DFT results

Within r²SCAN+U, CrMoO4 in Cmmm is found to have a largest atom-resolved magnetic moment of 2.43 μ_B, a μ0M of 0.73 T and a min(E_non-FM) − EFM of 22.6 meV per magnetic atom.

Within r2SCAN, Co21Ga2B6 in Fm-3m is found to have a largest atom-resolved magnetic moment of 2.09 μ_B, a μ0M of 1.08 T, a modulus of the electron spin polarization P(EF) of 59 % and a min(E_non-FM) − EFM of 26 meV per magnetic atom.

Within r2SCAN, Sr3LaFe2Ta2O12 in P1 is found to have a largest atom-resolved magnetic moment of 3.70 μ_B, a μ0M of 0.00 T and a min(E_non-FM) − EFM of -5 meV per magnetic atom.

Within r2SCAN, FeSb2 in Pnnm is found to have a largest atom-resolved magnetic moment of 2.03 μ_B, a μ0M of 0.00 T and a modulus of the electron spin polarization P(EF) of 0.00 %.

Within r²SCAN0, Sr3Y8CrF32 in Cm (remark: the magnetic order is undecided) is found to have a largest atom-resolved magnetic moment of 3.10 μ_B and a μ0M of 0.08 T.

La2CuTiO6 in Pmc2_1 was studied in HSE06, where its largest atom-resolved magnetic moment equals 0.72 μ_B, its μ0M equals 0.00 T and its min(E_non-FM) − EFM equals -71 meV per magnetic atom.

Within r2SCAN, Cr2SiO4 in Fddd is found to have a largest atom-resolved magnetic moment of 2.88 μ_B, a μ0M of 0.00 T and a min(E_non-FM) − EFM of -220 meV per magnetic atom.

Mn3Fe2Ge2Si in Cmcm was studied in r2SCAN, where its largest atom-resolved magnetic moment equals 3.37 μ_B, its μ0M equals 1.56 T, its modulus of the electron spin polarization P(EF) equals 44 % and its min(E_non-FM) − EFM equals 27 meV per magnetic atom.

Within r²SCAN+rVV10, Y2Mn2Te5 in Immm is found to have a largest atom-resolved magnetic moment of 4.17 μ_B, a μ0M of 0.00 T and a min(E_non-FM) − EFM of -214 meV per magnetic atom.

Nb2Mo2Mn8InAlSn2 in P4/mmm was studied in r2SCAN, where its largest atom-resolved magnetic moment equals 3.51 μ_B, its μ0M equals 1.01 T, its modulus of the electron spin polarization P(EF) equals 34 % and its min(E_non-FM) − EFM equals 100 meV per magnetic atom.

Pb2FeOsO6 in R3 was studied in HSE06 (remark: the magnetic order is undecided), where its largest atom-resolved magnetic moment equals 3.96 μ_B, its μ0M equals 0.19 T and its min(E_non-FM) − EFM equals -93 meV per magnetic atom.

Within r²SCAN+U, Cu8GeSi3O16 in P-4m2 is found to have a largest atom-resolved magnetic moment of 0.72 μ_B, a μ0M of 0.00 T and a min(E_non-FM) − EFM of -11 meV per magnetic atom.

Within r²SCAN+rVV10, SrPbMnS4 in Fdd2 is found to have a largest atom-resolved magnetic moment of 4.12 μ_B, a μ0M of 0.00 T and a min(E_non-FM) − EFM of -21 meV per magnetic atom.

Within r2SCAN, Sc3O in P6322 is found to have a largest atom-resolved magnetic moment of 0.21 μ_B, a μ0M of 0.00 T, a modulus of the electron spin polarization P(EF) of 0.00 % and a min(E_non-FM) − EFM of -5 meV per magnetic atom.

Within r2SCAN, Sr5CoP4 in Cmc2_1 is found to have a largest atom-resolved magnetic moment of 1.97 μ_B, a μ0M of 0.00 T, a modulus of the electron spin polarization P(EF) of 0.00 % and a min(E_non-FM) − EFM of -21 meV per magnetic atom.

FeS in Pnma was studied in r²SCAN+rVV10, where its largest atom-resolved magnetic moment equals 3.10 μ_B, its μ0M equals 0.00 T, its modulus of the electron spin polarization P(EF) equals 0.00 % and its min(E_non-FM) − EFM equals -203.9 meV per magnetic atom. As measured, FeS (P-62c) has an ordered moment of 3.21 μB (for Fe).

Within r²SCAN+rVV10, ordered Na0.5Li0.5La3Co2ZnB2 in P4mm is found to have a largest atom-resolved magnetic moment of 0.10 μ_B, a μ0M of 0.03 T and a modulus of the electron spin polarization P(EF) of 1 %.

Within r2SCAN, UPd2Al3 in P6/mmm is found to have a largest atom-resolved magnetic moment of 2.43 μ_B, a μ0M of 0.00 T, a modulus of the electron spin polarization P(EF) of 0.00 % and a min(E_non-FM) − EFM of -53 meV per magnetic atom. In experiments on UPd2Al3 (P6/mmm), the ordered moment is 0.85 μB (hexagonal, for U).

Ta2VO7 in P2_1/c was studied in r²SCAN+U+rVV10 (remark: the magnetic order is undecided), where its largest atom-resolved magnetic moment equals 0.78 μ_B, its μ0M equals 0.09 T and its min(E_non-FM) − EFM equals 0.0 meV per magnetic atom.

YZrIn in P63/mmc was studied in r2SCAN, where its largest atom-resolved magnetic moment equals 0.70 μ_B, its μ0M equals 0.28 T, its modulus of the electron spin polarization P(EF) equals 8 % and its min(E_non-FM) − EFM equals 29 meV per magnetic atom.

Within r2SCAN, Mo24Se31 in R3 (remark: the magnetic order is undecided) is found to have a largest atom-resolved magnetic moment of 0.16 μ_B, a μ0M of 0.02 T, a modulus of the electron spin polarization P(EF) of 12 % and a min(E_non-FM) − EFM of 2 meV per magnetic atom.

Mn2Cu3Ga in P-3m1 was studied in r2SCAN, where its largest atom-resolved magnetic moment equals 3.86 μ_B, its μ0M equals 0.00 T, its modulus of the electron spin polarization P(EF) equals 0.00 % and its min(E_non-FM) − EFM equals -22 meV per magnetic atom.

Within r²SCAN+U, MgW2O6 in Pmn2_1 is found to have a largest atom-resolved magnetic moment of 0.40 μ_B and a μ0M of 0.00 T.

Cu3Zn2O5 in P1 was studied in r2SCAN, where its largest atom-resolved magnetic moment equals 0.59 μ_B, its μ0M equals 0.00 T and its min(E_non-FM) − EFM equals -65 meV per magnetic atom.